Computed values

monoclinic TaNbO$_{5}$ [Cm] was studied in r²SCAN, where its electronic permittivity equals 4.71. Within r²SCAN, hexagonal TaMoN$_{2}$ [P$\bar{6}$m2] is found to have a resistivity times mean free path, ρλ (in the basal plane) of 9.075 10⁻¹⁶ Ω m² and a resistivity times mean free path, ρλ (along c) of 8.341 10⁻¹⁶ Ω m². cubic KAg$_{3}$O$_{4}$ [Pm$\bar{3}$n] was studied in r²SCAN, where its root-mean-square Fermi velocity equals 3.15 10⁵ m/s. Within r2SCAN+rVV10, orthorhombic SiGe [Imm2] is found to have a volume of 22.4 Å³/atom. cubic Li$_{3}$Sb [Pm$\bar{3}$n] was studied in GGA-PBE, where its net magnetic moment equals 0.00 μB/atom. Within r2SCAN+rVV10, rhombohedral Tl$_{2}$PbTe$_{2}$ [R$\bar{3}$m] is found to have a volume of 34.4 Å³/atom. Cr2SbO6 [P42/mnm] was studied in r2SCAN+U, where its density equals 5.75 g/cm³, its energy above competing phases equals 8 meV/atom and its states at Fermi level equals 0.25 per eV per atom. Experiment gives BP (F-43m) a volume of 11.68 Å³/atom (diffraction). Within PBE+D3(BJ), wurtzite BP [P6$_{3}$mc] is found to have a volume of 11.4 Å³/atom. As measured, unstrained CdTe (F-43m) has a highest zone-centre phonon of 141 cm⁻¹ (Raman scattering). sphalerite-type CdTe (-1.5% equibiaxial strain in (001)) was studied in GGA-PBEsol (remark: without LO-TO splitting), where its highest zone-center phonon frequency equals 147 cm-1. rock-salt HoSe [Fm-3m] was studied in r²SCAN, where its bulk modulus equals 91 GPa. tetragonal NbMoF$_{6}$ [P4/mmm] was studied in r2SCAN+U, where its density equals 3.58 g/cm³, its energy above competing phases equals 126 meV/atom and its states at Fermi level equals 0.15 per eV per atom. monoclinic LaBiN$_{2}$ [C2/c] was studied in r²SCAN, where its density equals 8.58 g/cm³ and its cohesive energy equals 4.48 eV/atom. When CaI2 (P-3m1) is measured, the band gap is 6.0 eV. Within r2SCAN+rVV10, tetragonal CaI$_{2}$ [I4$_{1}$/amd] is found to have a computed band gap of 3.84 eV. Within r2SCAN, from the optical spectrum, Li16In2S7 [I4/mmm] (wavelength: 633, thickness: 10) is found to have a plasma energy of the free electrons of 3.20 eV. rhombohedral NaPCO [R3m] was studied in LAK, where its formation energy equals -0.63 eV/atom. rhombohedral Sc$_{2}$SnP [R$\bar{3}$m] was studied in r²SCAN, where its mean ε2 of the transitions between bands from 800 to 2500 nm equals 26.0, its mean absorption of a small sphere in water from 700 to 1350 nm equals 4.7 μm² per μm³ and its mean absorption of a small sphere in water from 400 to 700 nm equals 16.1 μm² per μm³.